According to hybrid DFT (HSE06), LiInTi2O6 [Pmc21] has a computed smallest valence-to-conduction band separation at the same k-point of 4.81 eV.
According to DFT (r2SCAN), Cs2NiH4 [#139] has a computed smallest valence-to-conduction band separation at the same k-point of 1.53 eV.
At the hybrid DFT (HSE06) level, Ba4Zn3F14 [#189] shows a computed smallest valence-to-conduction band separation at the same k-point of 7.46 eV and a computed SOC-corrected band gap of 7.41 eV.
At the hybrid DFT (HSE06) level, CsSrTmBr6 [#149] (remark: 4f levels left out) shows a computed smallest valence-to-conduction band separation at the same k-point of 6.11 eV.
According to HSE06+D3, bismuth selenide (Bi2Se3) [#166] has a computed smallest valence-to-conduction band separation at the same k-point of 0.58 eV, a computed SOC-corrected band gap of 0.24 eV, a density of 7.98 g/cm^3 and a decomposition energy ΔEd (compound minus competing phases) of -63 meV atom⁻¹. In experiments on it, the band gap is 0.3 eV (rhombohedral, single crystal), the band gap is 0.3 eV (quintuple-layer structure, ARPES) and the density is 7.68 g/cm³ (paraguanajuatite, single crystal).
According to hybrid DFT (HSE06), arsenic trisulfide (As2S3) [#166] has a computed smallest valence-to-conduction band separation at the same k-point of 1.28 eV and a computed SOC-corrected band gap of 1.22 eV. As measured, As2S3 (amorphous) has an optical gap of 2.32 eV (300 K, liquid quenched). As measured, As2S3 (phase not stated) has a smallest direct gap of 2.8 eV (single crystal, absorption).
According to hybrid DFT (HSE06), TeSe2 [C2] has a computed smallest valence-to-conduction band separation at the same k-point of 1.25 eV, a computed SOC-corrected band gap of 1.09 eV and a computed min. direct gap (incl. SOC) of 1.10 eV.
According to hybrid DFT (HSE06), C24H34O6 [#5] has a computed smallest valence-to-conduction band separation at the same k-point of 4.87 eV and a computed SOC-corrected band gap of 4.82 eV.
According to r2SCAN+rVV10, h-boron nitride has a computed smallest valence-to-conduction band separation at the same k-point of 4.14 eV. In experiments on BN (hexagonal (layered), P63/mmc), the smallest direct gap is 6.42 eV (film, 300 K, photocurrent excitation spectroscopy).
According to hybrid DFT (HSE06), magnesium thiogallate (MgGa2S4) [#15] has a computed smallest valence-to-conduction band separation at the same k-point of 3.22 eV and a computed SOC-corrected band gap of 3.22 eV.
At the hybrid DFT (HSE06) level, Ca2Ag2IrO6 [#12] shows a computed smallest valence-to-conduction band separation at the same k-point of 1.34 eV.
At the hybrid DFT (HSE06) level, ordered Ge0.4375Si0.5625 [#1] shows a computed smallest valence-to-conduction band separation at the same k-point of 1.18 eV and a computed SOC-corrected band gap of 1.00 eV.
According to hybrid DFT (HSE06), K2UPuO6 [#225] has a computed smallest valence-to-conduction band separation at the same k-point of 3.14 eV.
At the hybrid DFT (HSE06) level, Cs2PtTe2S [C2/m] shows a computed smallest valence-to-conduction band separation at the same k-point of 1.62 eV and a computed SOC-corrected band gap of 1.15 eV.
At the hybrid DFT (HSE06) level, V9O21(PO4) [#82] shows a computed smallest valence-to-conduction band separation at the same k-point of 2.14 eV and a computed SOC-corrected band gap of 1.86 eV.
According to DFT (r2SCAN), CsTlPuO4 [Imma] has a computed smallest valence-to-conduction band separation at the same k-point of 0.86 eV and a computed SOC-corrected band gap of 0.79 eV.
According to HSE06+D3, PoSe2 [#61] has a computed smallest valence-to-conduction band separation at the same k-point of 1.40 eV, a density of 6.71 g/cm^3 and a decomposition energy ΔEd (compound minus competing phases) of 155 meV atom⁻¹.
At the DFT (r2SCAN) level, RbNa7Co2O6 [#12] shows a computed smallest valence-to-conduction band separation at the same k-point of 1.24 eV.
According to hybrid DFT (HSE06), TlCoFeF6 [P-1] has a computed smallest valence-to-conduction band separation at the same k-point of 2.78 eV and a computed SOC-corrected band gap of 2.76 eV.
At the hybrid DFT (HSE06) level, Ce6HoO12 [#148] (remark: 4f levels left out) shows a computed smallest valence-to-conduction band separation at the same k-point of 0.18 eV.
According to hybrid DFT (HSE06), AgCuF5 [C2/c] has a computed smallest valence-to-conduction band separation at the same k-point of 2.21 eV.
According to r2SCAN+rVV10, Cs2KYAs2 [#72] has a computed smallest valence-to-conduction band separation at the same k-point of 1.65 eV.
At the r2SCAN+U level, SrAg2PuF8 [#47] shows a computed smallest valence-to-conduction band separation at the same k-point of 0.87 eV and a computed SOC-corrected band gap of 0.99 eV.
At the hybrid DFT (HSE06) level, Na2UTeO7 [Ama2] shows a computed smallest valence-to-conduction band separation at the same k-point of 3.90 eV.